1. Ba$_2$Cu$_2$MnO$_2$Se$_2$ (I4/mmm): DFT-r2SCAN ΔH$_f$ -1.7 eV/atom
2. SnO (Pmn2$_1$), nanosheet, number of layers: 1: rev-vdW-DF2 cleaving energy 0.3 J/m2
3. As2O3 (Fdd2): DFT-HSE06 calculated minimum direct energy gap 4.84 eV [observed: As2O3 (monoclinic, P21/c): band gap 4.0 eV]
4. HfNbN$_2$ (R-3m): DFT-r2SCAN mean atomic volume 11 A^3/atom
5. AgAlCl$_4$ (C2/m), nanosheet, number of layers: 1: PBE+D3(BJ) cleaving energy 0.2 J/m2
6. spinel Mg$_2$GeO$_4$, biaxial ε$_∥$ = +2.25%, (001) plane: rigid-ion Morse (force field) mean atomic volume 11 A^3/atom [observed: unstrained Mg2GeO4 (Fd-3m): volume 10.01 Å³/atom (diffraction)]
7. Li$_5$TiN$_3$ (Imm2): DFT-HSE06 calculated minimum direct energy gap 4.51 eV
8. calcite (CaCO$_3$): DFT-r2SCAN mean atomic volume 12 A^3/atom [observed: volume 12.24 Å³/atom (diffraction)]
9. SrCu$_2$P$_4$ (I4/mmm): DFT-r2SCAN density 4.35 g/cm^3, density of states at the Fermi level 0.26 per eV per atom
10. La$_3$YAs$_4$ (Pm-3m): DFT-PBEsol polycrystalline transverse sound velocity 2.678 km/s, Θ$_D$ (elastic) 293.6 K
11. NaLiMn$_3$S$_4$ (P-42m): DFT-r2SCAN mean atomic volume 22 A^3/atom
12. Li2PoCl6 (P-31m): DFT-r2SCAN density 3.47 g/cm^3, decomposition energy (negative if stable) 15 meV atom⁻¹, crystal binding energy relative to isolated atoms 2.84 eV/atom
13. As$_4$P$_3$I$_3$ (Cm), nanosheet, 4L: PBE+D3(BJ) cleaving energy 0.4 J/m2
14. ZrMn$_2$Pt$_3$Sb$_3$ (C222): DFT-r2SCAN density 10.19 g/cm^3, crystal binding energy relative to isolated atoms 4.86 eV/atom, density of states at the Fermi level 0.141 per eV per atom
15. CaMg(PO4)F (C2/c): DFT-HSE06 calculated minimum direct energy gap 7.69 eV
16. InGaAsP$_3$ (P3m1): DFT (LDA) mean density of states in a window of roughly ±0.2 eV centred on E$_F$ 0.142 states/eV per atom
17. V$_3$O (C2/m): r²SCAN+rVV10 magnetic moment 0.0 μB per atom
18. PdCl$_3$ (R-3c): r²SCAN+rVV10 magnetic moment 0.0 μB per atom
19. WTa2CN2 (P3m1): DFT-PBEsol density 15.36 g/cm^3, average nearest-neighbour interatomic distance 2.190 Å, lattice constant a 2.917 Å, lattice parameter c 8.589 Å, average distance from the W site to its 6 nearest neighbors 2.174 Å
20. RhNiAg2 (P4/mmm): DFT-PBEsol magnetic moment 0.2 μB per atom
21. NiNbS2 (P63mc): DFT-r2SCAN shear modulus 75 GPa, modulus of elasticity in tension 191 GPa
22. antifluorite Na$_2$S (Fm-3m), biaxial ε$_∥$ = +1%, (001) plane: HSE06@PBE calculated electronic band gap 3.4 eV
23. NbTaMo2 (Cmmm): DFT-PBEsol compression modulus 237 GPa
24. TaV$_2$Os (F-43m): anisotropic Eliashberg theory in PBEsol anisotropic Eliashberg T$_c$ 0.0 K